First-principles data

CaCN2 (R-3m), -0.75% biaxial strain in the (0001) plane by PET-MAD-S 1.6 (machine-learned potential) (remark: without LO-TO splitting) => highest zone-center phonon 1997 cm-1 [observed: unstrained CaCN2 (R-3m): highest zone-centre phonon 2031 cm⁻¹ (powder, IR absorption)]
Li4Cr2TcO7 (P1) by r²SCAN+rVV10 (remark: the magnetic order is undecided) => largest atomic moment 2.33 μB, magnetisation 0.29 T, lead of parallel spins over the best other order -119 meV per magnetic atom
NbVAs (P4/nmm) by r2SCAN meta-GGA => formation energy -0.62 eV/atom
Tl<sub>4</sub>Mo<sub>3</sub>Se<sub>3</sub> (P6<sub>3</sub>/m) by r2SCAN meta-GGA => formation energy -0.32 eV/atom
iron monoarsenide (P6<sub>3</sub>/mmc) by r2SCAN meta-GGA => formation energy -0.06 eV/atom [observed: FeAs (westerveldite, Pnma): formation enthalpy -43.51 kJ/mol (298.15 K)]
zinc diphosphide (Pna2<sub>1</sub>) by r2SCAN meta-GGA => volume 19.6 Å³/atom [observed: ZnP2 (P43212): volume 19.82 Å³/atom (diffraction)]
Ti<sub>6</sub>AlGeH<sub>2</sub> (Fm-3m) by r2SCAN meta-GGA => density 4.88 g/cm³, energy above competing phases 34 meV/atom, cohesive energy 4.48 eV/atom, states at Fermi level 1.08 per eV per atom
HgCd<sub>2</sub>S<sub>3</sub> (P3m1), with the lattice vectors of HgZn<sub>2</sub>S<sub>3</sub> by GLLB-SC => hole mass (harmonic mean over directions) 0.311 m_e
CrMnAs (P4/nmm) by r2SCAN meta-GGA => largest atomic moment 4.00 μB, magnetisation 0.00 T, size of the spin polarisation at Fermi level 0.0 %, lead of parallel spins over the best other order -234 meV per magnetic atom [observed: ordered moment 3.14 μB (Cu2Sb type, for Mn, M(II) site, mainly Mn)]
LiSbO<sub>2</sub> (C2/c) by r²SCAN+rVV10 => formation energy -1.72 eV/atom
ScBe<sub>3</sub>AlC<sub>3</sub> (P2<sub>1</sub>/m) by HSE06 hybrid DFT => calculated least direct gap 0.79 eV
MnNi6GeTe (Cmcm) by r²SCAN+rVV10 (remark: the magnetic order is undecided) => largest atomic moment 3.60 μB, magnetisation 0.00 T, size of the spin polarisation at Fermi level 0.0 %, lead of parallel spins over the best other order -0.4 meV per magnetic atom
RbTlCl<sub>2</sub> (Fd-3m) by r2SCAN meta-GGA => volume 34.7 Å³/atom
WGaAl<sub>4</sub> (P6<sub>3</sub>22) by r2SCAN meta-GGA => density 6.62 g/cm³, energy above competing phases 33 meV/atom, cohesive energy 4.32 eV/atom, states at Fermi level 0.13 per eV per atom
BaFeON (P3<sub>1</sub>), double counting: following, kelvin: 600 by PBEsol+DMFT at 600 K => magnetic ions' share of the states at the poorer edge of the gap by DMFT, taken as 0 if there is no gap or a wide band sets it 39 %
NaSi<sub>2</sub>BO<sub>6</sub> (P4<sub>3</sub>) by r2SCAN meta-GGA => formation energy -2.79 eV/atom
K<sub>2</sub>AgCuF<sub>6</sub> (P2<sub>1</sub>/c) by r2SCAN meta-GGA => largest altermagnetic splitting 0.01 eV, mean altermagnetic splitting 0.002 eV, lead of the best altermagnetic order over the best other 0.0 meV per magnetic atom
bcc tantalum metal by r2SCAN meta-GGA => volume 18.0 Å³/atom [observed: volume 18.01 Å³/atom (diffraction)]
elemental gallium (Cmce) by DFT (PBEsol) => lowest optical phonon at the zone centre (negative if imaginary) 63.46 cm⁻¹, electron-phonon coupling constant λ 0.439, electrons' mean free path at 300 K 12.76 nm [observed: electron–phonon coupling constant 0.4 (α, by McMillan's formula, from measured Tc with mu* = 0.13)]
Li<sub>4</sub>Mn<sub>3</sub>O<sub>8</sub> (R-3m) by r²SCAN+U (remark: the magnetic order is undecided) => magnetic moment 0.60 μB/atom
Ca<sub>4</sub>Pd<sub>7</sub>Ge<sub>6</sub> (I4/mmm) by r2SCAN meta-GGA => density 6.82 g/cm³, energy above competing phases 76 meV/atom, cohesive energy 4.24 eV/atom, states at Fermi level 0.50 per eV per atom
LiTi2Os3Si3 (Amm2), (011) surface by PET-MAD, on structures that it relaxed and DFT didn't (remark: on the Ti side of (011), nearest to Si and Ti) => barrier to splitting adsorbed N2 by a learned potential, which relaxed the structures 0.56 eV, transition-state energy for splitting N2 by a learned potential, which relaxed the structures -0.83 eV, energy of N2's fragments side by side by a learned potential, which relaxed the structures -2.54 eV
Hg<sub>2</sub>CrO<sub>4</sub> (P2/c) by r²SCAN+rVV10 => density 7.00 g/cm³, energy above competing phases 30 meV/atom, cohesive energy 3.59 eV/atom
PbSb2O6 (P-31m), at 3 GPa by DFT (PBEsol) => calculated band gap 1.84 eV [observed: PbSb2O6 (P-31m): optical gap 3.54 eV (taking the edge as indirect, at an unstated temperature, by diffuse reflectance, on a powder)]
L21 Fe<sub>2</sub>NbAl by r2SCAN meta-GGA => magnetic moment 0.00 μB/atom
ReB<sub>6</sub> (P-6m2) by PBEsol, quasi-harmonic to first order => mean linear thermal expansion at 300 K by PBEsol 4.6 10⁻⁶/K, mean linear thermal expansion from 300 to 1000 K by PBEsol 6.6 10⁻⁶/K, mean Grüneisen parameter at 300 K by PBEsol 1.22
ScH2 (Fm-3m), on the lattice of TiH2 by r2SCAN meta-GGA => calculated band gap 0.00 eV
zabuyelite (dilithium carbonate) (C2/c) by the Bethe-Salpeter equation (on r²SCAN's bands) => binding energy of the lowest singlet exciton by the Bethe-Salpeter equation 3.877 eV, height of the lowest singlet exciton above the lowest triplet 299.0 meV
ZnO with 10^15.4 lithium dopant atoms per cubic centimetre, synthesized at 1000 °C with the anion share set to 0.94 by HSE (33% exact exchange) defect energies in mass-action equations => Fermi level at 300 K 0.444 eV, log10 of the solubility per cm³ 20.06, supersaturation -1.18 eV
Na<sub>3</sub>AlAs<sub>2</sub> (Ibam) by DFT (PBE) => density 2.74 g/cm³, energy above competing phases -34 meV/atom, cohesive energy 2.62 eV/atom [observed: density 2.8 g/cm³ (orthorhombic, calculated from lattice parameters, X-ray)]
Mg<sub>4</sub>BeH<sub>4</sub>(BH<sub>4</sub>)<sub>6</sub> (P-4) by r2SCAN meta-GGA => magnetic moment 0.00 μB/atom
Nb<sub>6</sub>PbSn (Pm-3) by r2SCAN meta-GGA (remark: the magnetic order is undecided) => largest atomic moment 0.07 μB, magnetisation 0.06 T, size of the spin polarisation at Fermi level 18 %, lead of parallel spins over the best other order 1 meV per magnetic atom